Computed values

We ran evGW0 from r2SCAN on Th2S3-type Ti2O3 (Pnma) and found that its minimum direct band gap (evGW0) is 0.72 eV.
We ran r2SCAN+rVV10 on C12H14N8S2 (No. 15) and found that its effective mass of electrons is 4.60 m0.
When Ca7CuZn8O16 (No. 4) is calculated with r2SCANh, the V/N is 11.6 Å³/atom.
We ran Boltzmann equation in r2SCAN on Y4C3 (No. 220) and found that its coherence fraction κC/(κP + κC) at 300 K from r2SCAN BTE calculations is 15.62 %, its max-to-min anisotropy ratio of the phonon thermal conductivity at 300 K from r²SCAN BTE calculations is 1.00, its lattice thermal conductivity along the least conductive direction at 300 K (BTE, r2SCAN) is 3.88 W/(m K), its average relative linewidth ⟨Γ/ω⟩ at 300 K from the r2SCAN phonon Boltzmann equation is 2.18 % and its average lattice thermal conductivity at 300 K from the Boltzmann transport equation with r2SCAN is 3.88 W/(m K).
When Ti2VMo (No. 216) is calculated with DFT (r2SCAN), the interband imaginary permittivity ε″ at 3 eV is 17 and the interband imaginary permittivity ε″ at 5 eV is 10.
When Rb2HgAuI6 (No. 12) is calculated with hybrid DFT (HSE06), the max abs(m) in Au atomic spheres is 0.25 μ_B.
We ran DFT (r2SCAN) on Ba5In2As (No. 140) and found that its shear modulus is 8.7 GPa, its Young's modulus is 23.2 GPa, its Poisson coefficient is 0.32, its theoretical density is 4.99 g cm⁻³, its bulk modulus under hydrostatic loading is 21.4 GPa and its universal anisotropy index A^U is 0.22.
We ran DFT (r2SCAN) on PuGa2 (No. 191) and found that its magnitude of ms(Pu) with SOC is 4.87 μ_B and its net spin moment μS from a spin-orbit calculation is 5.40 μB per formula unit.
We ran r2SCAN+U on NiFeSi2O6 (C2/c) and found that its elastic tensor component C46 is 10.8 GPa.
We ran r2SCAN with HSE06 band edges on a Mg substitutional on Cu (MgCu) in Cu2CdGeSeS3 (No. 8) (under the most favorable growth conditions for the defect) and found that its defect formation enthalpy with the Fermi energy at midgap is 0.64 eV.
We ran hybrid DFT (HSE06) on a Se self-interstitial (Se_{i}) in In2Se2S (No. 109) and found that its (2+/0) charge transition level above the VBM is 0.26 eV, its (2+/0) charge transition level below the CBM is 2.09 eV, its (0/2-) charge transition level above the VBM is 2.00 eV and its (0/2-) charge transition level below the CBM is 0.35 eV.
When La2Ni4AlSi3 (P-4m2) is calculated with DFT (r2SCAN), the bulk modulus B0 is 125 GPa.
When Bi2Se3(0001) [R-3m] on top of TlInTe2(100) [I4/mcm], coincidence cell 2 is calculated with r2SCAN+rVV10, the work of separation is 0.221 J/m2, the shortest nearest-neighbour distance across the interface is 3.54 angstrom and the dipole potential step across the interface is 0.0470 eV.
We ran DFT (r2SCAN) on Zn2Sn2As3N (No. 5) and found that its ratio of bulk to shear moduli (K/G) is 1.90, its longitudinal elastic wave velocity (vl) is 4.70 km/s, its transverse sound velocity is 2.61 km/s, its mean sound velocity vm is 2.91 km/s, its Debye characteristic temperature is 311 K and its κ_min is 0.71 W/(m K).
When Mn3Si (trimanganese silicide) (No. 139) is calculated with DFT (r2SCAN), the highest magnetic moment on any atom is 3.33 μ_B, the saturation magnetic polarisation Js is 0.26 T, the magnitude of the spin polarisation of the Fermi-level density of states is 77 % and the energy advantage of parallel spin alignment over the best alternative arrangement is -159 meV per magnetic atom. When Mn3Si (Fm-3m) is measured, the ordered moment is 1.72 μB (single crystal, for Mn, single-crystal neutron diffraction).
We ran r2SCAN+rVV10 on Cs3SbS4 (cesium tetrathioantimonate) (No. 62) and found that its mean Bader basin volume V_Bader of Cs is 38.7 Å3, its mean Bader basin volume V_Bader of Sb is 18.7 Å3 and its mean Bader basin volume V_Bader of S is 37.5 Å3.